Calculated properties

compound & symmetry & system & functional & result & experiment \\
\hline
CaGaHSi & P3m1 & -3% equibiaxial strain in (0001) & DFT (r2SCAN) & elastic strain energy 20.16 meV/atom; mean in-plane stress σ∥ (positive = tensile) -6.677 GPa & - \\
(C3H3N3)2(I2) & C2/m & - & r2SCAN+D4 & crystal density 2.31 g/cm^3; energy relative to competing phases 314 meV/atom & - \\
4-nm-thick Ba-doped Ga22In14N36 & - & - & VASP (HSE06 on PBE+U geometries) & level position in the gap, Et − E_VBM 1.104 eV; energy barrier for electron capture 0.0520 eV; log10 of the trap-assisted (SRH) recombination lifetime -9.39 s; IQE at J = 1000 A/cm² 2.76 % & - \\
WMoSe4 & Pmma & +3% biaxial strain in the (100) plane & PBE+D3(BJ) & εs 14 & - \\
F4K2Mg & I4/mmm & - & DFT (r2SCAN) & electronic part of the relative permittivity (εel) 1.96; wavenumber of the softest optical phonon 117 cm-1; ω_max(Γ) with LO–TO splitting 552 cm-1; total hyperbolic bandwidth 239 cm-1; lowest polar phonon frequency 148 cm-1 & - \\
Si4TiZr & F222 & (110)-oriented surface, 4.3 Å thick film & DFT (r2SCAN) & N(E) within ~0.2 eV of EF 0.333 states/eV per atom & - \\
CdCl2-type magnesium chloride & - & - & r2SCAN+rVV10 & crystal density 2.38 g/cm^3; energy relative to competing phases -1063 meV/atom; atomisation energy per atom 3.71 eV per atom & density = 2.325 g/cm³ (chloromagnesite), cohesive energy = 3.54 eV per atom (heats of formation) \\
FeO6V3 & R3 & double counting: fixed, kelvin: 600 & PBEsol+DMFT at 600 K with a fixed double counting, paramagnetic & paramagnetic DMFT band gap 0.0 eV; largest long-lived local moment of the paramagnet along a single axis from dynamical mean-field theory 3.7 μ_B; maximum instantaneous local moment along a single axis (DMFT) 3.74 μ_B & - \\
Ni3PdS4 & P42/m & compare: mixture & LDA against the same mixture & energy above the competing phase assemblage in the local-density approximation 50 meV/atom & - \\
PSiTl & P-3m1 & - & DFT (r2SCAN) & current spin polarisation (positive for majority spin) 0.0 %; minimum plasma energy ħω_p over all directions 0.75 eV; ωp (maximum over directions) 4.62 eV; ρλ 25.5 10⁻¹⁶ Ω m²; best-axis ρλ product 17.4 10⁻¹⁶ Ω m²; worst-axis ρλ product 407.9 10⁻¹⁶ Ω m² & - \\
GeLi2O6Te & R3 & - & r2SCAN, of the electrons alone & real part of the refractive index 1.822; birefringence magnitude 0.189 & - \\
GeLi2Zn & F-43m & - & PET-OMAD-S (machine-learned potential) & bulk modulus K 51 GPa & - \\
HfMoSi & Pnma & (100)-oriented surface, 6.9 Å thick film & DFT-PBE & WF 3.0 eV & - \\
CdCl2 (cadmium chloride) & R-3m & uniaxially strained by +0.8% along [11-20] & PBE+D3(BJ) & average volume per atom 25 Å³/atom & unstrained CdCl2 (R-3m): volume = 24.94 Å³/atom (diffraction) \\
MnO2Zn & Pna21 & - & PBE+U & maximum atomic magnetic moment μ_max 4.06 μ_B; saturation magnetisation μ_0M_s 0.00 T; energy by which FM order is favored over the best competing order -63 meV per magnetic atom & - \\
AlSbI & P-3m1 & - & rev-vdW-DF2 & crystal density 4.22 g/cm^3; energy relative to competing phases 45 meV/atom & - \\
Br6CdK4 & Im-3m & - & hybrid DFT (HSE06) & computed smallest direct gap 4.85 eV & - \\
Hg5S4Te & I-4m2 & - & Stillinger-Weber (force field) & lowest zone-centre optic mode frequency (negative when imaginary) 36.94 cm-1 & - \\
BrF5IrK2 & Cmcm & - & DFT (r2SCAN) & average volume per atom 19 Å³/atom & - \\
TaAs (tantalum arsenide) & I41md & - & DFT (r2SCAN) & formation enthalpy -0.6 eV per atom & - \\
Ag3CsO2 & P-3m1 & - & DFT (r2SCAN) & computed electronic band gap 1.6 eV & - \\
YCuSe2 & Pnma & - & DFT (r2SCAN) & formation enthalpy -1.4 eV per atom & - \\
Ir4Ni3Os & P-4m2 & - & DFT (r2SCAN) & net spin moment 0.3 Bohr magnetons per atom & - \\
K2MgTe2 & Ibam & - & DFT-PBE & formation enthalpy -1.1 eV per atom & - \\
CaCu5 & P6/mmm & - & DFT-PBEsol & bulk resistivity at room temperature 6 μΩ cm & - \\
MnPO4 (manganese(III) phosphate) & C2/c & - & r2SCAN+rVV10 & net spin moment 0.7 Bohr magnetons per atom & - \\
Zn4SnGeSi2N8 & P1 & - & HSE06@PBE & computed electronic band gap 3.1 eV & - \\
Co2Hf2Ta2O11 & P-1 & - & DFT-PBE & computed electronic band gap 0.6 eV & - \\
AsCFeTa2 & Cmcm & - & DFT (r2SCAN) & crystal density 12.19 g/cm^3; atomisation energy per atom 6.62 eV per atom; DOS at EF 0.531 per eV per atom & - \\
BiNiSc & F-43m & lattice fixed to that of YNiBi & WC & net spin moment 0.0 Bohr magnetons per atom & - \\
O4TiW & Imm2 & (100)-oriented surface, 8.0 Å thick film & revPBE & E_vac − E_CBM 2.9 eV & - \\
α-SnSe & Pnma & sheet, 1 layer & rVV10 & energy of cleavage 0.5 J m⁻² & - \\